LuSiNO2 (Imma)
functional: GGA-PBEsol
volume: 9.3 Å³/atom

(31-3) monoclinic PtIn surface (C2/m), In termination above In and Pt5In
functional: r²SCAN
work function: 4.58 eV

tetragonal KrF2(112)/orthorhombic PbZrO3(100) interface
functional: r²SCAN+rVV10 with HSE06 band edges
valence offset (film less substrate): -1.15 eV
conduction offset (film less substrate): -0.05 eV

SrWON2 (P1)
functional: r²SCAN
switching barrier upper bound: 214 meV/atom
polar well depth upper bound: 214 meV/atom
ideal switching field upper bound: 252 MV/cm
non-polar reference's energy above the crystal: 214 meV/atom

rhombohedral Fe3NiSi (R3m)
functional: r²SCAN
bulk modulus: 185 GPa

monoclinic Ca3Sm2UP6 (C2/m)
functional: r²SCAN
electron mass (along b): 5.9 m_e
electron mass (along [10−1]): 7.6 m_e
electron mass (along [101]): 8.1 m_e

trigonal FrCu3S2 (P-3m1)
functional: GGA-PBEsol
lowest optical phonon at the zone centre (negative if imaginary): 51.26 cm⁻¹
mean electronic relative permittivity: 5.345
long-wavelength refractive index (mean over directions): 2.312

hexagonal ScRhGa (P-6m2)
functional: HSE
formation energy: -0.96 eV/atom

orthorhombic SrAl2Se4 (Cccm), holes
functional: HSE06 with spin–orbit coupling
highest power factor over relaxation time (300 K): 15 ×10¹⁰ W/(m K² s)
highest power factor over relaxation time (600 K): 31 ×10¹⁰ W/(m K² s)
highest power factor over relaxation time (900 K): 41 ×10¹⁰ W/(m K² s)

C11H12ClFN2O2 (P-1)
functional: r²SCAN+rVV10
electrons per atom (filled shells, N 2p): 3.9
band centre from the valence band top (filled shells, N 2p): -6.39 eV
electrons per atom (filled shells, Cl 3p): 5.1
band centre from the valence band top (filled shells, Cl 3p): -4.00 eV
electrons per atom (filled shells, F 2p): 5.2
band centre from the valence band top (filled shells, F 2p): -6.90 eV

MnRh5S8 (F-43m)
functional: r²SCAN
Curie temperature: 469 K
mean field temperature: 550 K
Curie Weiss temperature: -303 K
magnon bandwidth: 127 meV
spin wave stiffness: 2100 meV Å²
exchange stiffness: 6.9 pJ/m

monoclinic ordered Ta0.5Nb0.5As2 (Cm)
functional: r²SCAN
bulk modulus: 139 GPa

tetragonal Al2TeSe4 (I4/m), -2% uniaxial strain parallel to [110]
functional: GGA-PBEsol
remark: without LO-TO splitting
highest zone-center phonon frequency: 402 cm-1

monoclinic LaZrNbN3 (P2_1/m)
functional: r²SCAN
shear modulus: 117 GPa
Young's modulus: 298 GPa
Poisson ratio: 0.27
density: 7.53 g/cm³
hydrostatic bulk modulus: 217 GPa
universal anisotropy index: 0.25

NiAs-type MgS
functional: r²SCAN+rVV10
volume: 17.6 Å³/atom
lab value: MgS (Fm-3m): volume = 17.61 Å³/atom (diffraction)

orthorhombic Y3ScO6 (Cmc2_1), magnesium substitutional on yttrium, 8b (0.2, 0.39, 0.05)
functional: r²SCAN with HSE06 band edges
unpaired electrons (charge +1): 0.00
unpaired electrons (charge 0): 1
unpaired electrons (charge -1): 0.00

TmNiAl2 (Cmcm)
functional: r²SCAN
elastic constant (C11): 190 GPa
elastic constant (C12): 68.7 GPa
elastic constant (C13): 91.1 GPa
elastic constant (C22): 153 GPa
elastic constant (C23): 54.4 GPa
elastic constant (C33): 175 GPa

rhombohedral Pd4PtSn10 (R-3m)
functional: r²SCAN
plasma frequency: 5.62 eV
rms Fermi velocity: 9.11 ×10⁵ m/s
resistivity times mean free path: 14.9 ×10⁻¹⁶ Ω m²
lowest plasma frequency: 5.04 eV
highest plasma frequency: 5.88 eV
resistivity times mean free path along best axis: 13.5 ×10⁻¹⁶ Ω m²

La2Pt3InSi4 (P-4m2)
functional: r²SCAN
electrons per atom (filled shells, In 5s): 0.9
band centre from the Fermi level (filled shells, In 5s): -7.14 eV
electrons per atom (filled shells, In 5p): 2.1
band centre from the Fermi level (filled shells, In 5p): -4.48 eV
electrons per atom (filled shells, Si 3p): 2.8
band centre from the Fermi level (filled shells, Si 3p): -3.79 eV

monoclinic MgP4 (P2_1/c)
functional: HSE
calculated least direct gap: 1.32 eV

K2HgSiSe4 (I-42m), +1.2% uniaxial strain along [001]
functional: M11
calculated smallest direct gap: 7.058 eV

K5AtCl4 (R-3m)
functional: r²SCAN+rVV10
nearest neighbours (K–Cl): 3.14 Å
nearest neighbours (K–At): 3.50 Å

hexagonal AlTi4ON2 (P6_3/mmc)
functional: r²SCAN
volume: 11.4 Å³/atom

Mn3Ge (Pmmn)
functional: r²SCAN
permittivity at 633 nm (ε1): 3.8
permittivity at 633 nm (ε2): 20